Pd3Pt2In in P21/m by r²SCAN -> mean imaginary part of the interband dielectric function from 800 to 2500 nm 52
AgAu4Bi in F-43m by r²SCAN -> average net Bader charge per Ag atom 0.27 e, average net Bader charge per Au atom -0.23 e, average net Bader charge per Bi atom 0.64 e
cubic TaC (100)/tetragonal HgCdTe2 (001) [zincblende (100)] stack by r2SCAN+rVV10 (remark: this method failed a lab check: work of separation) -> W_sep 0.78 J/m^2
Fe3Al2Si3 in P-1 by r²SCAN -> NN Fe–Si separation 2.20 Å, NN Fe–Al separation 2.38 Å
RuCuZn6 in Cmmm by r²SCAN -> stiffness coefficient c11 144 GPa, stiffness coefficient c12 117 GPa, stiffness coefficient c13 131 GPa, stiffness coefficient c22 211 GPa, stiffness coefficient c23 52.4 GPa, stiffness coefficient c33 211 GPa
La3Bi2Se in Immm by r2SCAN+rVV10 -> La 5d projected DOS at the Fermi level (states/eV per La atom) 0.52, La 4f projected DOS at the Fermi level (states/eV per La atom) 0.095, Bi 6s projected DOS at the Fermi level (states/eV per Bi atom) 0.002, Bi 6p projected DOS at the Fermi level (states/eV per Bi atom) 0.089, Se 4p projected DOS at the Fermi level (states/eV per Se atom) 0.037
V2BC in Amm2 by AM05+SOC -> electronic density of states near the Fermi level (within about 0.2 eV) 0.512 states/eV per atom
MgO in Fm-3m by HSE06+BSE -> binding energy E_bind of the lowest momentum-direct exciton 0.676 eV, lowest optically allowed excitonic transition energy 6.075 eV, refractive index at 589 nm including excitonic effects 1.742; vs experiment: exciton binding energy = 140 meV (rocksalt), refractive index = 1.735 (at 589 nm)
Sr3CrN3 in P63/m by HSE06+SOC -> intrinsic Seebeck coefficient along the a axis at 300 K -13 μV/K, intrinsic Seebeck coefficient along the a axis at 600 K -25 μV/K, intrinsic Seebeck coefficient along the a axis at 900 K -37 μV/K, intrinsic Seebeck coefficient along the c axis at 300 K -6 μV/K, intrinsic Seebeck coefficient along the c axis at 600 K -9 μV/K, intrinsic Seebeck coefficient along the c axis at 900 K -10 μV/K
La4O4Se2S in Amm2 by r²SCAN -> NLO coefficient d_powder 21.2 pm/V, largest second-harmonic generation d coefficient for all-parallel polarisations 38.0 pm/V, nonlinear optical Miller delta δM 0.128 pm/V
GdPb in P4/mmm by r²SCAN -> magnetization M 0.00 μB/atom
Y6Ge2Te3S in C2/m by r2SCAN+rVV10 -> Y 4d projected DOS at the Fermi level (states/eV per Y atom) 0.53, Ge 4s projected DOS at the Fermi level (states/eV per Ge atom) 0.003, Ge 4p projected DOS at the Fermi level (states/eV per Ge atom) 0.10, Te 5s projected DOS at the Fermi level (states/eV per Te atom) 0.003, Te 5p projected DOS at the Fermi level (states/eV per Te atom) 0.075, S 3p projected DOS at the Fermi level (states/eV per S atom) 0.039
C4H8N2O in P21/c by r2SCAN+rVV10 -> conduction-band effective mass 3.00 mₑ
Cs4CuAuP2 in C2/m by HSE06 -> calculated minimum direct band gap 1.54 eV, calculated fundamental gap including spin–orbit effects 1.39 eV, calculated lowest direct bandgap including spin-orbit interaction 1.50 eV
In3GaS3Se3 in R3 by LDA -> lowest zone-center optical phonon frequency (negative if imaginary) 49.99 cm-1
In3Sn5 in Pmmm by r²SCAN -> mean atomic volume 27.0 A^3/atom
Ca3GeO in Pnma, electrons by HSE06+SOC -> thermoelectric power at 900 K and a carrier density of 1e+18 cm⁻³ -298 μV/K, thermoelectric power at 900 K and a carrier density of 1e+19 cm⁻³ -333 μV/K, thermoelectric power at 900 K and a carrier density of 1e+20 cm⁻³ -162 μV/K
LiBeP in P4/nmm, calculated at 600 K by r²SCAN -> Λ_median of heat-carrying phonons 5.3 nm, v_median of heat-carrying phonons 4.5 km s⁻¹, median lifetime of heat-carrying phonons 1.3 ps
SiO2 (110) [I-42d]/hexagonal ZnS (0001)A [4H polytype] stack by r2SCAN+rVV10 -> d_min (film–substrate) 1.84 Å
Pd2Cu3 in C2/m by AM05 -> electronic density of states near the Fermi level (within about 0.4 eV) 0.414 states/eV per atom
Sr3MgFe2O9 in P-3m1, (0001) biaxial strain, ε = -4.5% by r²SCAN -> lattice strain Δd/d0 of the (0001) planes 3.021 %
ScNb2Zn in P4/mmm by BEEF-vdW (remark: without LO-TO splitting) -> highest-frequency Γ mode without LO–TO splitting 246 cm-1
La2NiGaSe5 in Cmc21 by r²SCAN -> principal component of the electric field gradient at the nickel site 18.4 ×10²¹ V/m², Ni-site field-gradient asymmetry parameter 0.57, magnitude of the Ni quadrupole coupling constant 72.2 MHz, highest-frequency Ni NQR line 38.0 MHz, principal component of the electric field gradient at the gallium site 1.42 ×10²¹ V/m², Ga-site field-gradient asymmetry parameter 0.44
Y6PtAs2Se3 in C2/m by r²SCAN -> principal component of the electric field gradient at the arsenic site 1.31 ×10²¹ V/m², As-site field-gradient asymmetry parameter 0.52, magnitude of the As quadrupole coupling constant 9.86 MHz, highest-frequency As NQR line 5.15 MHz